formula	space group	system	method	harmonic heat capacity at 298 K by a learned potential [J/(mol K)]	observed
AlAsO4	I-4	-	a learned potential, harmonic, at constant volume, without any electrons' part, on a structure that the potential relaxed and DFT didn't	98.4	-
MoSc2O6	#150	-	a learned potential, harmonic, at constant volume, without any electrons' part, on a structure that the potential relaxed and DFT didn't	165.6	-
NbSnF6	#64	-	PET-MAD, harmonic, at constant volume, on a structure that the potential relaxed and DFT didn't	170.4	-
K2Ba2SCl4	Cm	-	PET-MAD, harmonic, at constant volume, on a structure that the potential relaxed and DFT didn't	216.9	-
MoAg2O4	#227	-	a learned potential, harmonic, at constant volume, on a structure that the potential relaxed and DFT didn't	142.1	heat capacity 146.2 J/(mol K) (298.15 K, low-temperature calorimetry)
In2Ba3O5Te	#123	-	a learned potential, harmonic, at constant volume, without any electrons' part, on a structure that the potential relaxed and DFT didn't	241	-
Ti2ZrC	#166	-	PET-MAD, harmonic, at constant volume, on a structure that the potential relaxed and DFT didn't	81.6	-
Mo3FeCa2O12	#88	element: Fe	a learned potential, harmonic, at constant volume, on a structure that the potential relaxed and DFT didn't	337	-
VGaO4	#9	-	a learned potential, harmonic, at constant volume, without any electrons' part, on a structure that the potential relaxed and DFT didn't	106.2	-
Zr2YN3	#164	element: N	a learned potential, harmonic, at constant volume, without any electrons' part, on a structure that the potential relaxed and DFT didn't	117.6	-
Sr2GeO3	#14	-	PET-MAD, harmonic, at constant volume, on a structure that the potential relaxed and DFT didn't	127.8	-
Pb2AuRb	#63	element: Au	a learned potential, harmonic, at constant volume, on a structure that the potential relaxed and DFT didn't	98.8	-
V2ScGe	#63	-	PET-OMat, harmonic, at constant volume, on a structure that the potential relaxed and DFT didn't	92.4	-
LuBaHO2	#154	-	a learned potential, harmonic, at constant volume, without any electrons' part, on a structure that the potential relaxed and DFT didn't	94.5	-
In2PdSe4	#124	-	PET-MAD, harmonic, at constant volume, on a structure that the potential relaxed and DFT didn't	167.3	-
Pt6Cd2B	Fm-3m	element: B	a learned potential, harmonic, at constant volume, without any electrons' part, on a structure that the potential relaxed and DFT didn't	207.0	-
Sn2WO4	Pnc2	-	PET-MAD, harmonic, at constant volume, on a structure that the potential relaxed and DFT didn't	144.2	-
MgSi3	#11	-	PET-MAD, harmonic, at constant volume, on a structure that the potential relaxed and DFT didn't	83.2	-
SrLiAsO4	#173	-	a learned potential, harmonic, at constant volume, on a structure that the potential relaxed and DFT didn't	128.8	-
BeNa2F4	#70	element: Na	a learned potential, harmonic, at constant volume, on a structure that the potential relaxed and DFT didn't	137.9	-
LaAsO4	I41/a	-	a learned potential, harmonic, at constant volume, without any electrons' part, on a structure that the potential relaxed and DFT didn't	109.8	-
Sn4In8Cd3FeAs16	#119	-	a learned potential, harmonic, at constant volume, without any electrons' part, on a structure that the potential relaxed and DFT didn't	755	-
LaGa2P3	Amm2	-	PET-MAD, harmonic, at constant volume, on a structure that the potential relaxed and DFT didn't	135.0	-
Ca2CdAs2	Cmc21	element: Cd	a learned potential, harmonic, at constant volume, without any electrons' part, on a structure that the potential relaxed and DFT didn't	119.0	-
W2PbO8	#13	-	a learned potential, harmonic, at constant volume, without any electrons' part, on a structure that the potential relaxed and DFT didn't	200	-
Ca9FeO10	C2/m	element: Fe	a learned potential, harmonic, at constant volume, on a structure that the potential relaxed and DFT didn't	414	-
CrY2O6	#121	-	a learned potential, harmonic, at constant volume, without any electrons' part, on a structure that the potential relaxed and DFT didn't	169.2	-
WNi3P5	P21/m	-	PET-MAD, harmonic, at constant volume, on a structure that the potential relaxed and DFT didn't	195.3	-
LiCrTe2O6	#143	-	a learned potential, harmonic, at constant volume, on a structure that the potential relaxed and DFT didn't	188	-
VCu2Zn	P4/mmm	-	PET-OMat, harmonic, at constant volume, on a structure that the potential relaxed and DFT didn't	94.0	-
Ir2Ba2S5	#29	-	PET-MAD, harmonic, at constant volume, on a structure that the potential relaxed and DFT didn't	202.5	-
KPN2	#122	-	a learned potential, harmonic, at constant volume, without any electrons' part, on a structure that the potential relaxed and DFT didn't	65.6	-